* rock-salt LaSb (space group Fm-3m), -3% biaxial strain in the (001) plane, other dimensions held: PBEsol ⟨d_NN⟩ 3.130 Å, shortest La–neighbor distance in the first coordination shell 3.130 Å, d_max from La to its first coordination shell 3.226 Å
* AlB2-type VB2 (space group P6/mmm): PBEsol atomic volume 7.7 Å³ per atom; vs lab value: volume = 7.82 Å³/atom (diffraction)
* Na3VO4 (space group P21): r2SCAN density 2.79 g/cm3, cohesion energy 4.74 eV atom⁻¹; vs lab value: Na3VO4 (cubic): density = 2.722 g/cm³
* ScAu2 (space group No. 139): r2SCAN density 13.27 g/cm3, cohesion energy 4.50 eV atom⁻¹, N(E_F) 0.34 per eV per atom
* YAl2 (space group Fd-3m): PET-OMAD-S (machine-learned potential) atomic volume 19.8 Å³ per atom
* Tl2PbHfSe4 (space group No. 15): r2SCAN+rVV10 density 8.24 g/cm3, decomposition energy ΔE_d (compound minus competing phases) -11 meV atom⁻¹, cohesion energy 4.11 eV atom⁻¹
* WMoO6 (space group No. 31): PBE hole effective mass (harmonic mean over directions) 1.824 m_0
* YAcNb2O8 (space group No. 82): r2SCAN atomic volume 13.8 Å³ per atom
* SnSb4Te7 (space group No. 164): HSE06 theoretical minimum direct band gap 0.41 eV
* Sb2SeTe2, free-standing 2D crystal, double layer, no relative rotation, selenium above deeper-lying tellurium: PBE+D3(BJ) interlayer binding energy of the bilayer 0.451 J m-2
* WFeSn (space group F-43m): r2SCAN+rVV10 modulus of elasticity in shear 87 GPa, Young modulus 229 GPa
* GaAlGeO5 (space group No. 12): HSE06 ΔH_f -2.22 eV atom⁻¹
* ZrNbCN (space group P3m1), on the lattice of VNbCN: PBEsol phonon resistivity ρ_ph perpendicular to c at T = 300 K 13.73 uOhm cm, phonon resistivity ρ_ph parallel to c at T = 300 K 8.006 uOhm cm, λ_e-ph 0.261, electronic MFP λ_e (T = 300 K) 16.20 nm
* cotunnite-type ZrO2 (space group Pnma): HSE06 theoretical bandgap energy 4.44 eV; vs lab value: ZrO2 (phase not stated): band gap = 5.8 eV
* Cs2Na2H3F (space group No. 129): r2SCAN+rVV10 net magnetization 0.00 μB/atom
* NiMnO(AsO4) (space group No. 15): r2SCAN+U theoretical minimum direct band gap 1.17 eV
* SnMgSTe (space group No. 31): LDA theoretical min. direct gap 1.199 eV
* palladium monosulfide (space group No. 131): PBE theoretical bandgap energy 0.00 eV; vs lab value: PdS (P42/m): band gap = 1.6 eV (approximate, n-type)
* Mg4Pt5ZnGe5 (space group I-4): PBEsol density 9.22 g/cm3, N(E_F) 0.45 per eV per atom
* TiBr3 (space group R-3), sheet, 2 layers: PBE+D3(BJ) cleavage energy E_cl 0.27 J m-2
* La2HfO4Cl2 (space group No. 139): HSE06 atomic volume 17.5 Å³ per atom
* In2AlPAs2 (space group No. 119): PBEsol incompressibility 65 GPa
* fluorite-type cobalt disilicide (space group No. 225), pressurized to 2 GPa: r2SCAN theoretical bandgap energy 0.00 eV
* ScNi (space group Pm-3m): PBEsol incompressibility 119 GPa